Within r²SCAN+U+rVV10, Co5NiMgO12 in No. 1 is found to have a shear modulus of 57.0 GPa, a Young's modulus of 144 GPa, a Poisson ratio of 0.26, a density of 5.10 g/cm³, a hydrostatic bulk modulus of 73.2 GPa and a universal anisotropy index of 5.9.
Ge2SeS in Pmc21 was studied in r²SCAN and r²SCAN+rVV10 (remark: signs depend on the cell's orientation), where its ions' part of the Pockels coefficient (r33) equals -6.09 pm/V, its ions' part of the Pockels coefficient (r23) equals -1.28 pm/V, its ions' part of the Pockels coefficient (r42) equals -0.98 pm/V, its ions' part of the Pockels coefficient (r51) equals -0.81 pm/V and its ions' part of the Pockels coefficient (r13) equals -0.34 pm/V.
Within optPBE-vdW, ZnPdIrCa2 in No. 44 is found to have a calculated band gap of 0.0 eV.
Within HSE06, Si on N's site in amorphous Si3N4 (mean over sites) (remark: this method missed its lab check in oxides; a learned potential made the glass) is found to have a vertical level above valence band (charge -1 to 0) of 1.02 eV and a vertical level below conduction band (charge -1 to 0) of 3.25 eV.
I4/mmm In(001) on Fm-3m PbPo(100) was studied in r²SCAN+rVV10, where its shortest distance across equals 3.35 Å and its interface dipole equals 0.0909 eV.
Rh2GaNa3O6 in No. 12 was studied in HSE06, where its calculated band gap equals 3.8 eV.
InIr4Se8 in F-43m was studied in r2SCAN, where its mean Bader basin volume (In) equals 23.2 Å³, its mean Bader basin volume (Ir) equals 17.9 Å³ and its mean Bader basin volume (Se) equals 25.7 Å³.
Hf4NbN5 in I4/m was studied in r2SCAN, where its energy of formation equals -1.8 eV per atom.
Within r²SCAN+rVV10, C4H9Cl3Sn in No. 11 (remark: elastically unstable) is found to have a density of 2.16 g/cm³.
Cu (100) (Fm-3m) on a VFeSb (100) (F-43m) substrate was studied in r²SCAN+rVV10, where its shortest distance across equals 2.37 Å and its interface dipole equals 0.773 eV.
VSr3N3 in No. 63 was studied in r2SCAN, where its bulk over shear modulus equals 1.88, its longitudinal sound speed equals 5.40 km/s, its transverse sound speed equals 3.01 km/s, its mean sound speed equals 3.35 km/s, its Debye temperature equals 376 K and its minimum lattice thermal conductivity equals 0.90 W/(m K).
Within r2SCAN, a chemically disordered alloy of Ti0.5V0.5N in No. 225 is found to have a mean nearest neighbour distances (V–N) of 2.11 Å and a mean nearest neighbour distances (Ti–N) of 2.10 Å.
ε-Bi2O3 ((001) plane strained biaxially by -1.2%) was studied in r2SCAN, where its volume equals 18 Å³ per atom. In the lab, unstrained Bi2O3 (Pccn) shows a volume of 17.62 Å³/atom (293 K, diffraction).
AlZn3Sr in No. 107 was studied in r2SCAN, where its reflectance (450 nm) equals 50 %, its reflectance (550 nm) equals 69 %, its reflectance (633 nm) equals 64 % and its reflectance (650 nm) equals 63 %.
Within r2SCAN, Fe4BiBa2KO10 in No. 186 is found to have a net moment of 0.0 μB per atom.
GeAsSe in Pnna was studied in HSE06, where its calculated smallest direct gap equals 2.387 eV.